composition & method & cell volume V [Å³] \\
\hline
C7H7N3O6 (P-1, 46 atoms per cell, 293 K, diffraction) & experiment & 459.7 \\
Mn3Ga (I4/mmm, 8 atoms per cell, 300 K, powder XRD) & experiment & 108.5 \\
U2Cu2As3O (P4/nmm, Z = 2) & experiment & 274.1 \\
GaN (cubic (c-GaN), F-43m, Z = 4, 300 K) & experiment & 91.79 \\
H5C6IO (P21/c, Z = 4, 300 K, diffraction) & experiment & 610.2 \\
K2LiAlF6 (R-3m, hexagonal axes, 60 atoms per cell, diffraction) & experiment & 753.5 \\
CsNd2Ag3Te5 (Cmcm, Z = 4, 293 K, diffraction) & experiment & 1401 \\
NaAlSiO4 (P213, Z = 4, diffraction) & experiment & 400.3 \\
ZnTeC3H10N2 (Pbcm, Z = 4, X-ray diffraction) & experiment & 722.7 \\
Sr3BeB6O13 (Pnma, 92 atoms per cell, 293 K, diffraction) & experiment & 1031 \\
Pr2CuO4 (tetragonal, I4/mmm, 14 atoms per cell) & experiment & 189.9 \\
Nb2FeO6 (Pbcn, Z = 4, diffraction) & experiment & 413 \\
C11H6AgNO4 (P-1, 46 atoms per cell, 293 K, diffraction) & experiment & 475.1 \\
NbTlB2O6 (Pna21, Z = 4, diffraction) & experiment & 547.4 \\
H4C5S3O2 (P21/c, 56 atoms per cell, 223 K, diffraction) & experiment & 720.4 \\
La2O2Fe2OS2 (anti-Sr2MnO2Mn2Sb2 type, tetragonal, I4/mmm, 18 atoms per cell, 300 K, powder X-ray diffraction) & experiment & 292.4 \\